crystal & space group & case & measured & theory & volume [Å³/atom] \\
\hline
monoclinic FeMn$_{2}$Na$_{2}$O$_{12}$P$_{3}$ & #5 & - & - & r2SCAN+U & 11.2 \\
orthorhombic Co$_{3}$Nb & #69 & - & - & r2SCAN & 12.2 \\
hexagonal Br$_{2}$ILi & #194 & under uniaxial strain of +2% in the [1$\bar{1}$00] direction & - & MACE-MPA-0 (machine-learned potential) & 31.3 \\
Ag2RhF6 & P42/mnm & - & - & r2SCAN & 14.8 \\
monoclinic BaFe$_{2}$S$_{3}$ & #6 & - & BaFe2S3 (Cmcm): volume 21.70 Å³/atom (diffraction) & r2SCAN & 22.5 \\
hexagonal BCaPt$_{2}$ & #180 & - & - & r2SCAN & 16.2 \\
ZrTiGe2Sb2 & P4mm & - & - & PBEsol & 19.4 \\
orthorhombic Cs$_{2}$MgSe$_{2}$ & #72 & - & - & r2SCAN+rVV10 & 36.6 \\
trigonal Cl$_{6}$InPbSc & #149 & - & - & OFR2 & 30.1 \\
orthorhombic CsGdHgSe$_{3}$ & #63 & - & volume 30.58 Å³/atom (153 K, diffraction) & vdW-DF3-opt2 & 31.1 \\
rhombohedral Ru$_{3}$Si$_{4}$W & #146 & - & - & HSE06 & 13.2 \\
TiAgB & Cmcm & - & - & PET-OMAD-S (machine-learned potential) & 12.3 \\